Calculated properties

Task: estimate the r2SCAN+rVV10 shifted to the HSE06 gap result for SrAg<sub>2</sub>NpCl<sub>8</sub> (No. 2).
Answer: refractive index at 589 nm in a direction 26° from the b axis 1.85, refractive index (589 nm, 29° from c) 1.92 and refractive index at 589 nm in a direction 41° from the a axis 2.02

Task: estimate the r²SCAN result for Ti<sub>4</sub>V<sub>2</sub>Mo<sub>5</sub> (No. 2).
Answer: g(E<sub>F</sub>) 1.00 per eV per atom

Task: estimate the r²SCAN result for ordered In<sub>0.5</sub>Al<sub>0.5</sub>F<sub>3</sub> (No. 148).
Answer: electric field gradient V<sub>zz</sub> at In -0.90 ×10²¹ V/m², asymmetry parameter η of the In EFG tensor 0.00, In NQCC (absolute value) 16.8 MHz, highest NQR transition frequency for In 2.80 MHz, electric field gradient V<sub>zz</sub> at Al -0.123 ×10²¹ V/m² and asymmetry parameter η of the Al EFG tensor 0.00

Q: What does DD-RSH-CAM give for InGa<sub>2</sub>P<sub>2</sub>As (No. 119)?
A: The calculated smallest direct gap is 1.515 eV.

Q: What does LDA give for a MgPb<sub>2</sub>S<sub>2</sub>Se(11-20) slab (No. 156) (film thickness 10.1 Å)?
A: The conduction band minimum below the vacuum level is 4.1 eV.

Task: estimate the HSE result for nitrogen replacing oxygen (N<sub>O</sub>) in amorphous Sc<sub>2</sub>O<sub>3</sub> (remark: this method failed its lab check; a learned potential made the glass).
Answer: std. dev. of the +1/0 charge transition level (above VBM, over sites) 0.29 eV, std. dev. of the 0/-1 charge transition level (above VBM, over sites) 0.15 eV and std. dev. of the +1/-1 charge transition level (above VBM, over sites) 0.18 eV

Task: estimate the a hybrid's calculation of manganese's light (HSE06 ΔSCF on r2SCAN+U's structure, scaled to measurement) result for CaSnTeO<sub>6</sub> (No. 33).
Answer: Mn²⁺ photoluminescence (PL) energy 2.16 eV

Task: estimate the r²SCAN result for ordered Sr<sub>0.5</sub>Ca<sub>0.5</sub>Si<sub>2</sub> (No. 164).
Answer: average QTAIM charge of Sr 1.31 e, average QTAIM charge of Ca 1.37 e and average QTAIM charge of Si -0.67 e

Q: What does evGW0+BSE give for SrMnSO<sub>6</sub> (No. 149)?
A: The binding energy E<sub>bind</sub> of the lowest momentum-direct exciton is 1.771 eV and the index of refraction n at a wavelength of 589 nm accounting for electron-hole attraction is 2.065.

Q: What does r2SCAN+SOC give for MgAgZn<sub>2</sub>Se<sub>4</sub> (No. 1)?
A: The DOS within ~0.4 eV of E<sub>F</sub> is 0.417 states/eV per atom.

Q: What does r2SCAN+rVV10 give for the P6<sub>3</sub>/mmc Cd(10-11)/F-43m CdSe(110) interface (remark: this method failed a lab check: work of separation)?
A: The W<sub>sep</sub> is 0.78 J/m2.

Q: What does r²SCAN give for Cr4ZnGeC2 (P-6m2)?
A: The elastic tensor component C<sub>11</sub> is 243 GPa, the elastic tensor component C<sub>12</sub> is 90.6 GPa, the elastic tensor component C<sub>13</sub> is 48.6 GPa, the elastic tensor component C<sub>33</sub> is 219 GPa and the elastic tensor component C<sub>44</sub> is 72.6 GPa.

Q: What does SCAN give for Cr<sub>5</sub>Ge<sub>3</sub> (No. 140)?
A: The local spin moment on Cr is 2.90 μB.

Task: estimate the GW (G0W0@r2SCAN) result for BiF3 (P-3c1).
Answer: calculated direct band gap 8.02 eV, QP weight at the VBM 0.79, renormalisation factor Z at the conduction-band minimum 0.84, calculated fundamental gap including spin–orbit effects 6.83 eV and calculated minimum direct band gap with spin-orbit coupling 6.91 eV

Task: estimate the r²SCAN result for La<sub>2</sub>Pt<sub>6</sub>AlGe (No. 12).
Answer: per-atom electron population of the occupied Al(3p) states 2.1, centroid of the occupied Al 3p PDOS (E<sub>F</sub> = 0) -3.72 eV, per-atom electron population of the occupied Ge(4s) states 1.4, centroid of the occupied Ge 4s PDOS (E<sub>F</sub> = 0) -9.84 eV, per-atom electron population of the occupied Ge(4p) states 2.9 and centroid of the occupied Ge 4p PDOS (E<sub>F</sub> = 0) -4.24 eV

Task: estimate the MACE-MPA-0 (machine-learned potential) result for ScIrRu2 (P4/mmm).
Answer: lowest optical phonon frequency at Γ (imaginary shown as negative) 40.37 cm-1

Task: estimate the GGA-PBEsol result for GaB2NSb2 (P3m1).
Answer: bulk modulus 103 GPa

Task: estimate the LDA result for YPd<sub>2</sub>Si<sub>2</sub> (No. 139).
Answer: atomic volume 16 Å3/atom

Task: estimate the r²SCAN result for the (203) surface of Tl2Ca2O5 (C2/m).
Answer: specific surface energy 1.0 J/m2

Q: What does r2SCAN+rVV10 with HSE06 band edges give for Fd-3m C(100) on Fd-3m Gd2Ti2O7(100) (remark: 4f levels left out)?
A: The band offset VBM(C) − VBM(Gd<sub>2</sub>Ti<sub>2</sub>O<sub>7</sub>) is 0.90 eV and the band offset CBM(C) − CBM(Gd<sub>2</sub>Ti<sub>2</sub>O<sub>7</sub>) is 1.71 eV.

Task: estimate the r²SCAN result for a sodium zinc antimonide(001) slab (No. 61).
Answer: surface IP 2.7 eV

Task: estimate the r²SCAN result for the (210) surface of Hf5TaGe4 (P4/m).
Answer: E<sub>vac</sub> − E<sub>F</sub> 4.0 eV

Q: What does HSE12s give for a Ti<sub>4</sub>AlSnC<sub>2</sub>(11-20) slab (No. 187) (film thickness 6.2 Å)?
A: The calculated energy band gap is 0.0 eV.

Task: estimate the r²SCAN result for Sc<sub>4</sub>TiN<sub>5</sub> (No. 139).
Answer: E<sub>form</sub> -2.1 eV per atom

Q: What does r2SCAN+U give for Co(VO)<sub>2</sub>(PO<sub>4</sub>)<sub>2</sub>·4H<sub>2</sub>O (No. 2)?
A: The mean-field transition temperature T<sub>MF</sub> is 38 K and the T<sub>CW</sub> is 27 K.

Q: What does the study of adsorption in BEEF-vdW (on RPBE's structures) give for the (001) surface of Hf2Bi (I4/mmm) (slab: large)?
A: The σ<sub>BEEF</sub>-vdW(ΔE<sub>ads</sub>(H)) is 0.11 eV, the σ<sub>BEEF</sub>-vdW(ΔE<sub>ads</sub>(Cl)) is 0.13 eV and the BEEF-vdW error estimate for the adsorption energy of hydrogen relative to that of chlorine is 0.08 eV.

Q: What does r²SCAN give for SrNbRuAs<sub>2</sub> (No. 119)?
A: The per-atom electron population of the occupied Nb(4d) states is 4.3, the centroid of the occupied Nb 4d PDOS (E<sub>F</sub> = 0) is -2.98 eV, the per-atom electron population of the occupied Ru(4d) states is 7.4, the centroid of the occupied Ru 4d PDOS (E<sub>F</sub> = 0) is -2.59 eV, the per-atom electron population of the occupied As(4s) states is 1.6 and the centroid of the occupied As 4s PDOS (E<sub>F</sub> = 0) is -11.78 eV.

Task: estimate the r²SCAN result for Ag<sub>2</sub>InGa<sub>2</sub> (No. 194).
Answer: atomic volume 20 Å3/atom

Q: What does r2SCAN+D3 give for γ-copper iodide?
A: The calculated energy band gap is 1.7 eV.
Experiment gives it a band gap of 2.95 eV.

Task: estimate the r2SCAN+rVV10 with HSE06 band edges result for the P-6m2 MoP(0001)/P6<sub>3</sub>/mmc MoS<sub>2</sub>(0001) interface (remark: this method failed a lab check: a barrier's change between two metals on one substrate).
Answer: Schottky barrier to the conduction band 0.570 eV and Schottky barrier to the valence band 0.876 eV

Task: estimate the r²SCAN result for Fe<sub>2</sub>Pd<sub>3</sub>CuZn<sub>2</sub>Al<sub>4</sub> (No. 164).
Answer: E<sub>form</sub> -0.4 eV per atom

Task: estimate the r²SCAN result for NaErO2 (R-3m).
Answer: m<sub>e</sub>* in the ab plane 0.40 mₑ and m<sub>e</sub>* along c 0.44 mₑ